When SnBa [Cmcm, #63] is calculated with PBEsol, the lattice parameter a is 5.263 Å, the unit-cell parameter b is 12.49 Å, the lattice constant c is 4.629 Å, the crystal density is 5.586 g/cm3 and the nearest-neighbor distance averaged over all atoms is 3.271 Å. Experimentally, it has a = 5.31, b = 12.485, c = 4.65 Å (on the paper's own axes).
When wurtzite ZnO [P63mc] (at 2 GPa) is calculated with PBEsol, the lattice parameter a is 3.223 Å, the lattice constant c is 5.202 Å, the crystal density is 5.774 g/cm3, the nearest-neighbor distance averaged over all atoms is 1.965 Å, the shortest bond length from Zn to its first coordination sphere is 1.965 Å and the distance from Zn to its farthest first-shell neighbor is 1.972 Å. In experiments on ZnO (P63mc) at ambient pressure, a = 3.25, c = 5.204 Å (bulk). In experiments on ZnO (hexagonal, P63mc) at ambient pressure, the density is 5606 kg/m³ (293 K).